First-principles data

chalcopyrite zinc germanium phosphide (space group I4̄2d, #122) was studied in r²SCAN+rVV10, where its bulk modulus equals 87 GPa. In the lab, it shows a bulk modulus of 79 GPa (energy-dispersive x-ray diffraction in a diamond anvil cell).
Within DFT-r2SCAN, La3AgSiS7 (space group P63) is found to have a highest phonon frequency of 561 cm-1, a highest longitudinal phonon frequency at gamma of 561 cm-1, a mean phonon frequency of 205 cm-1, a Debye temperature of the mean phonon frequency of 393 K, a widest phonon gap of 94 cm-1 and a zero point energy of 38.1 meV/atom.
Within r²SCAN+U, FeMnYO₅ (space group Pbam, #55) is found to have an electron density of states mass of 4.6 m_e, an effective density of conduction states at 300 K of 2.5e+20 per cm³, a distance to the next conduction band of its spin of 0.00 eV, a distance to the conduction bottom of the other spin of 0.54 eV, a hole mass of 1.3 m_e and a hole density of states mass of 1.0 m_e.
Bi₅Sr₈Se (space group I4̄, #82) was studied in r²SCAN+rVV10, where its field gradient Vzz (Se) equals 4.18 ×10²¹ V/m² and its field gradient's asymmetry (Se) equals 0.00.
The (0001) surface of TlFeMo2O8 (space group P-3) was studied in r²SCAN+U (remark: may be polar), where its surface energy equals 0.57 J/m².
Y3AlN (space group Pm-3m) was studied in DFT-r2SCAN, where its bulk modulus equals 93 GPa.
Within DFT-r2SCAN, BiInPd₂ (space group Pbcm, #57) is found to have an interband ε2 (3 eV) of 9.2 and an interband ε2 (5 eV) of 5.6.
Mn2AlCr3Se8 (space group R-3m) (at 600 K) was studied in DFT-r2SCAN, where its lattice thermal conductivity equals 4.6 W/(m K), its isotopically pure lattice thermal conductivity equals 4.7 W/(m K), its lattice thermal conductivity in 100 nm grains equals 2.9 W/(m K), its lattice thermal diffusivity equals 2.5 mm²/s, its isochoric heat capacity equals 1.88 MJ/(m³ K) and its heat capacity weighted anharmonic linewidth percent of frequency equals 1.7.
Within DFT-HSE06, the O-P pair (O_N–P_Si) in β-silicon nitride (remark: the host may rearrange around O_N(-1)) is found to have a binding energy (positive if they attract) (O_N(-1) + P_Si(+1) → O_N–P_Si(0)) of 3.01 eV and a binding energy (positive if they attract) (O_N(-1) + P_Si(-1) → O_N–P_Si(-2)) of 1.98 eV.
Within EV93, Al₃In₂As₃P₂ (space group Imm2, #44) is found to have a hole mass (harmonic mean over directions) of 0.279 m_e.
Ca2IrO4 (space group P-62m) was studied in DFT-r2SCAN, where its formation energy equals -2.24 eV per atom.
Within r²SCAN with HSE06 band edges, Fe on Y's site in YBiO3 (space group R3c) (remark: further charges may be stable) is found to have a zero phonon line (hole capture at charge -1) of 2.96 eV, a relaxation energy (hole capture at charge -1) of 1.50 eV, a mean phonon energy (hole capture at charge -1) of 35 meV, a lower bound on the Huang Rhys factor (hole capture at charge -1) of 43.2 and an emission peak if radiative (hole capture at charge -1) of 1.46 eV.
Cr₈Nb₃Ti (space group P3m1, #156) was studied in DFT-r2SCAN, where its mean Bader charge (Ti) equals 1.33 e, its mean Bader charge (Nb) equals 0.75 e and its mean Bader charge (Cr) equals -0.45 e.
CrAs2 (space group Pnnm) was studied in PET-OMat-S (machine-learned potential) (remark: not the ground state), where its elastic Debye temperature equals 409.5 K.
Within r²SCAN+rVV10, monazite-type lanthanum chromate(V) is found to have a calculated band gap of 0.32 eV.
Within DFT-r2SCAN, IrMg₂Si₂ (space group P4/mbm, #127) is found to have a resistivity times mean free path along worst axis of 34.4 ×10⁻¹⁶ Ω m².